With PBE, we obtain for the (10-11) surface of ThZn2 in P6/mmm a work function Φ of 3.45 eV.
With r²SCAN, we obtain for CuGaCr4S8 in F-43m, No. 216 a theoretical density of 4.04 g/cm3, an energy relative to the most stable decomposition products of -46 meV/atom and a crystal binding energy relative to isolated atoms of 4.16 eV/atom.
With r²SCAN, we obtain for Th3RuPt2Al3 in P-62c, No. 190 an atomic volume of 20.9 A^3/atom.
Calculations on Th2COCl2 in P-4m2, No. 115 with r²SCAN yield a theoretical density of 7.84 g/cm3, an energy relative to the most stable decomposition products of -35 meV/atom and a crystal binding energy relative to isolated atoms of 6.54 eV/atom.
With LAK, we obtain for YGaN2 in P-4m2, No. 115 (+0.75% biaxial strain in the (110) plane) an atomic volume of 15.1 A^3/atom.
With PBE+D3(BJ), we obtain for wurtzite CdTe(11-20) surface in P6_3mc, No. 186 (6.9 Å film) a theoretical energy gap of 1.86 eV. Measurements on CdTe (P63mc) find a band gap of 1.47 eV (film, UV-Vis absorption).
Calculations on LiSn3 in R-3m, No. 166 with r²SCAN yield a magnetic moment of 0.00 μ_B/atom.
With r2SCAN+rVV10, we obtain for Ag2S in Cmcm a magnetic moment of 0.00 μ_B/atom.
With HSE06, we obtain for TaSbO3 in P-1, No. 2 a theoretical min. direct gap of 2.08 eV.
Calculations on TlCu3S2 in P63/mmc with HSE06 yield a heat of formation of -0.32 eV/atom. As measured, TlCu3S2 (C2/m) has a formation enthalpy of -145.8 kJ/mol (298 K, EMF).
Calculations on Ta3C2S2 in P-6m2, No. 187 (no spin) with PBE yield a heat of formation of -0.79 eV/atom.
With r²SCAN, we obtain for 1T-TaS2 in P-3m1, No. 164 a magnetic moment of 0.00 μ_B/atom.
Calculations on YSn in I4_1/amd, No. 141 with r²SCAN yield a theoretical density of 6.25 g/cm3, an energy relative to the most stable decomposition products of 17 meV/atom, a crystal binding energy relative to isolated atoms of 4.53 eV/atom and a density of states at the Fermi level of 0.76 per eV per atom.
With SevenNet-l3i5 (machine-learned potential), we obtain for C15 TaV2 in Fd-3m, No. 227 (at 4 GPa) an atomic volume of 14.9 A^3/atom. As measured, TaV2 (Fd-3m) at ambient pressure has a volume of 15.29 Å³/atom (diffraction).
Calculations on stolzite (PbWO4) with r²SCAN yield a static dielectric constant of 23.9. Experiment gives PbWO4 (I41/a) a static permittivity of 21.4 (ceramic, microwave frequency).
With HSE06, we obtain for LiTaAs2 in I-42d a theoretical energy gap of 0.92 eV.